Simulation summary

Mo$_{2}$Se$_{3}$Te (P3m1), point defect $\mathrm{Zr_{Mo}}$ (next to 3 Se and 3 Te), 1 out of 8 by HSE06 (remark: doubtful: a hybrid seldom loses a moment, so this one has probably kept a false state from its start) -> calculated largest gap near E$_{F}$ 0.553 eV, calculated energy separation between the highest filled and lowest empty states 0.000 eV, net magnetic moment of the simulation cell (spin only) 0.000 μB, largest single-site spin moment (m$_{max}$) 0.000 μB [measured: Mo2Se3Te (alloy, P63/mmc): optical gap 1.42 eV (1 layer, photoluminescence peak)]
Al$_{4}$PAs$_{2}$Sb (I-42m), point defect $\mathrm{Zn_{Al}}$, 1 out of 16 by r2SCAN -> calculated largest gap near E$_{F}$ 1.432 eV, calculated energy separation between the highest filled and lowest empty states 0.000 eV
Na2TiGeO5 (P4/nmm) by r2SCAN -> calculated largest gap near E$_{F}$ 3.860 eV, calculated energy separation between the highest filled and lowest empty states 3.860 eV
scandium indium aluminum nitride Sc$_{2}$In$_{3}$AlN$_{6}$ (Pmm2), point defect $\mathrm{O_{N}}$ (site 4 of 6), 1 out of 12 by HSE06 (remark: doubtful: the k-mesh, or the interpolation on it, may be too coarse) -> calculated largest gap near E$_{F}$ 1.900 eV
LiFeSn2O6 (C2/c), Ru substituting for Fe, 1 in 4 by DSH (remark: not the ground state; doubtful) -> calculated largest gap near E$_{F}$ 2.723 eV
calcium scandate (CaSc$_{2}$O$_{4}$) (I4$_{1}$/amd), point defect $\mathrm{Se_{O}}$, 1 out of 16 by HLE16 -> calculated largest gap near E$_{F}$ 2.820 eV, calculated energy separation between the highest filled and lowest empty states 2.820 eV
cesium thallium titanium bromide Cs$_{2}$TlTiBr$_{6}$ (I4/mmm), point defect $\mathrm{I_{Br}}$, 1 out of 18 by r2SCAN (remark: doubtful: the cells may be in different spin or electronic states, so their differences needn't come from the stated change) -> calculated largest gap near E$_{F}$ 1.322 eV
CsNa2H2F (Immm), neutral H vacancy, 30-atom cell by LDA -> calculated largest gap near E$_{F}$ 1.315 eV, calculated energy separation between the highest filled and lowest empty states 0.000 eV